With r2SCAN, we obtain for Sn3CoSr (space group I4mm) a volume of 24 Å³/atom.
Calculations on Sn3Si5 (space group P-4m2) with LDA yield an elastic constant C44 of 53.36 GPa, a Poisson's ratio (Hill average) of 0.250, a Vickers hardness (empirical estimate) of 6.479 GPa, a longitudinal speed of sound in a polycrystal of 5.526 km/s, a transverse speed of sound in a polycrystal of 3.191 km/s and an elastic Debye temperature of 363.3 K.
With an independent-particle absorption spectrum (r2SCAN, shifted to HSE06's gap), we obtain for niobium oxydibromide (NbOBr2) (space group C2) an electronic permittivity by independent particles of 5.69, a long-wave birefringence by independent particles of 0.413, a long-wave refractive index by independent particles of 2.39 and a calculated height of the onset of absorption above the band gap of 0.33 eV.
With r2SCAN+rVV10, we obtain for PdAgRbF6 (space group F-43m) a volume of 17 Å³/atom.
With r2SCANh, we obtain for NaBa2VO5 (space group P21/m) a formation energy of -2.8 eV/atom.
With r2SCAN+rVV10, we obtain for La4PI5 (space group Pmmn) a density of 5.49 g/cm³, an energy above competing phases of -10 meV/atom, a cohesive energy of 4.48 eV/atom and a states at Fermi level of 0.27 per eV per atom.
Calculations on the NV⁻ defect with Sn(side) and Sn(back) in 3C-SiC strained by (+0.6, +0.6, 0)% with PBE (216 sites) yield a zero-field splitting D of 1029 MHz and a rhombic splitting E of 50.2 MHz.
Calculations on MnRb2S4 (space group I41/amd) with r2SCAN yield a density of 2.68 g/cm³, an energy above competing phases of 152 meV/atom and a cohesive energy of 3.24 eV/atom.
Calculations on ZrMnIr2 (space group P4/mmm) with r2SCAN yield a shear modulus of 94 GPa and a Young's modulus of 247 GPa.
Calculations on LiBi3O4Br2 (space group Amm2) with r2SCAN (remark: without LO-TO splitting) yield a highest zone-center phonon of 552 cm-1.
With isotropic Eliashberg theory in PBEsol, we obtain for PbTh2 (space group I4/mcm) a superconducting temperature by isotropic Eliashberg theory of 0.0 K.
Calculations on Mo2WRu (space group Fm-3m) with PBEsol yield a bulk modulus of 296 GPa.
Calculations on beta-trilithium nitride with GW (G0W0@PBE) yield a calculated band gap of 2.1 eV. In the lab, Li3N (P6/mmm) shows a band gap of 2.2 eV (300 K).
With r2SCAN, we obtain for Mo2N (space group P42/mnm) (on the lattice of Ti2N) a calculated band gap of 0.0 eV. When unstrained Mo2N (phase not stated) is measured, the band gap is 0 eV (a metal, no gap).
With WC, we obtain for hcp La (space group P63/mmc) (at 2 GPa) a calculated band gap of 0.0 eV. Experiment gives La (Fm-3m) at ambient pressure a band gap of 0 eV (a metal, no gap).
With PBE, we obtain for Ti2CSn MAX phase (space group P63/mmc) (remark: doubtful: it includes the strain energy of another functional's geometry) a formation energy of -0.7 eV/atom.
Calculations on SnCs2Cl3I3 (space group R3m) with PBEsol yield a formation energy of -1.3 eV/atom.
Calculations on the (11-20) surface of PbSnSSe (space group R3m) (6.4 Å film) with LDA yield a calculated band gap of 0.2 eV.
Calculations on NiSi2P3 (space group Imm2) with r2SCAN yield a resistivity at 300 K of 34 μΩ cm.
Calculations on InTl2Rb2 (space group P1) with r2SCAN+rVV10 yield a calculated band gap of 0.1 eV.
Calculations on Co3F8 (space group P-1) with r2SCAN+U yield a density of 4.02 g/cm³ and an energy above competing phases of 29 meV/atom.
Calculations on CdSiSe2S (space group C2221) with r2SCAN yield a formation energy of -0.7 eV/atom.
Calculations on Zn2Ba (space group Imma) (compare: mixture) with LDA against the same mixture yield an energy in LDA above the mixture of its competing phases of 12 meV per atom.
Calculations on Rb2N3Br (space group I4/mcm) with HSE06 yield a calculated band gap of 5.1 eV.
Calculations on KN3 (space group P2/m) with r2SCAN yield a density of 1.98 g/cm³ and a cohesive energy of 3.97 eV/atom. In the lab, KN3 (I4/mcm) shows a density of 2.04 g/cm³ (293 K).
Calculations on LiCN (space group Pmmn) with HSE06 yield a volume of 12 Å³/atom. When LiCN (Pnma) is measured, the volume is 17.69 Å³/atom (diffraction).
With r2SCAN+rVV10, we obtain for MnSnO4H2 (space group Fdd2) a density of 5.32 g/cm³, an energy above competing phases of -18 meV/atom and a cohesive energy of 4.52 eV/atom.
Calculations on LaLiSi (space group P63/mmc) with PBEsol yield a lowest optical phonon at the zone centre (negative if imaginary) of -95.76 cm⁻¹.
Calculations on RhIrTe4 (space group Pmn21) with r2SCAN yield a formation energy of -0.4 eV/atom.
With r2SCAN+U, we obtain for CrSnF6 (space group I4/mmm) a magnetic moment of 0.5 μB/atom.
Calculations on zinc blende beryllium selenide (space group F-43m) (+0.75% [111] uniaxial strain) with PET-OMAD-S+D3(BJ) (machine-learned potential) yield a mean lattice thermal conductivity at 300 K of 118.8 W/(m K), a lattice thermal conductivity across the c axis at 300 K of 118.3 W/(m K), a lattice thermal conductivity along the c axis at 300 K of 119.6 W/(m K) and a mean lattice thermal conductivity at 300 K with a single isotope of each element of 258.1 W/(m K).
With DD-r2SCANH with spin-orbit coupling, we obtain for IrCsO4 (space group C2/c) an excess of the least direct gap over the band gap by DD-r2SCANH of 0.01 eV.